First-principles data

At the r2SCAN+rVV10 with independent particles and HSE06's gap, where absorption reaches 1 per μm level, Cd2SbBF4 [P2_12_12_1] (remark: by direct transitions alone, 0.15 eV above the indirect gap) shows an optical absorption edge taken at α = 1 μm⁻¹ of 2.75 eV.

At the GGA-PBEsol level, ordered LaAs0.5P0.5 [P4/mmm] shows a mass per unit volume of 5.772 g/cm³, a mean nearest-neighbour (NN) spacing of 3.022 angstrom, a P–neighbour distance averaged over the 6 closest atoms of 3.022 angstrom and an As–neighbour distance averaged over the 6 closest atoms of 3.022 angstrom.

At the HSE level, BaSe2 [C2/c] shows a theoretical bandgap energy of 1.64 eV.

According to r2SCAN+rVV10, BaRh2Sb [P6_3/mmc] has an E_form of -0.60 eV atom⁻¹.

At the r2SCAN+rVV10 level, BaPtP [P2_13] shows a net magnetic moment μ of 0.00 μB per atom.

At the r²SCAN level, Hf2TiPb [I4/mmm] shows a theoretical bandgap energy of 0.00 eV.

According to GGA-PBE, body-centered cubic Nb (+1.5% equibiaxial strain in (001)) has a DOS near E_F (about ±0.2 eV) of 1.517 states/eV per atom, a mean Fermi speed of 5.519 10⁵ m/s, an intraband plasma frequency ω_p (isotropic average) of 9.232 eV, a bare in-plane plasma frequency ω_p,ab of 9.130 eV, a bare c-axis plasma frequency ω_p,c of 9.433 eV and a direction-averaged ρλ of 3.882 10⁻¹⁶ Ω m². When unstrained Nb (Im-3m) is measured, the plasma energy is 7.91 eV (from infrared Drude fit, optical), the plasma energy is 7.21 eV (from infrared Drude fit, optical) and the product of resistivity and mean free path is 3.72 10⁻¹⁶ Ω m² (the material constant of Mayadas et al.).

According to r²SCAN, RbPdF6 [R-3] has a F2 release energy of 0.35 eV per molecule and a mass of F2 liberated in step 1 per unit mass of starting material of 6.2 %.

At the HSE level, CsPO3 [Pnma] shows a theoretical direct band gap of 6.89 eV.

At the r2SCAN+U level, MnFeF6 [P2_1/c] shows a transport spin polarization for the optimal current direction of 0.0 %, a maximal altermagnetic spin-splitting energy of 0.00 eV, an average altermagnetic (AM) splitting of opposite-spin bands of 0.000 eV and an altermagnetic (AM) stabilisation energy ΔE = min(E_non-AM) − min(E_AM) of -13.9 meV per magnetic atom.

At the GGA-PBEsol level, CaC2-type LuC2 [I4/mmm] shows an average volume per atom of 12.3 A^3/atom.

At the r²SCAN level, AlB2-type TaB2 [P6/mmm] (-1.2% uniaxial strain along [11-20]) shows an intrinsic resistivity at 300 K of 11.5 micro-ohm cm. Measurements on unstrained TaB2 (P6/mmm) find a resistivity of 32.5 μΩ cm (300 K).

At the GGA-PBE level, Ba2NiTeO6 [R-3m] shows a net magnetic moment μ of 0.00 μB per atom.

According to r²SCAN, TlPb2Nb3O10 [C2/m] has an average volume per atom of 14.2 A^3/atom.

At the HSE06, on the structure from r2SCAN+rVV10 level, hexagonal LiZnSb [P63mc] shows a HSE06 electronic dielectric constant of 13.63.

According to r2SCAN with the coupling to phonons, Hf3Tc3ZnGe2 [P-62m] has a linear specific heat coefficient at the r2SCAN level of 19.10 mJ/(mol K²).

At the r2SCAN+U level, MnTaO2F4 [P1] shows an E_form of -3.06 eV atom⁻¹.

According to GGA-PBEsol, hcp Lu has a bulk elastic modulus of 51 GPa. As measured, it has a bulk modulus of 47.6 GPa (hcp, 300 K).

According to GGA-PBEsol, hcp Re (+2.4% equibiaxial strain in (0001), other strain components zero) (remark: without LO-TO splitting) has a maximum zone-center phonon frequency (no LO-TO splitting) of 104 1/cm.

According to PET-OMAD-S (machine-learned potential), rock-salt HfN has an E_form of -1.94 eV atom⁻¹. Measurements on it find a formation enthalpy of -369.2 kJ/mol (298.15 K).

At the r²SCAN level, BiF3 [P-3m1] shows an average volume per atom of 16.5 A^3/atom. Experimentally, BiF3 (Fm-3m) has a volume of 12.10 Å³/atom (295 K, diffraction).

At the PBEsol, harmonic level, Pb2CdF6 [P-62m] shows a minimum PBEsol ω_opt at Γ (< 0 if imaginary) of 31 1/cm, a highest zone-centre vibrational frequency in PBEsol neglecting LO–TO splitting of 390 1/cm, a PBEsol frequency of the softest cell-doubling mode (negative values denote imaginary modes) of -75 1/cm, a largest imaginary phonon frequency from PBEsol (shown as negative, 0 if none) of -75 1/cm and an upper edge of the PBEsol phonon spectrum of 390 1/cm.

At the PET-OMat-S (machine-learned potential) level, ordered AlAs0.5Sb0.5 [P-4m2] (+2% equibiaxial strain in (001)) shows a frequency of the lowest Γ-point optical mode (negative values denote imaginary frequencies) of 80.04 1/cm.

At the r2SCAN, under hydrostatic pressure level, KTaMo2O9 [Cm] shows a bulk modulus K under hydrostatic loading of 80 GPa.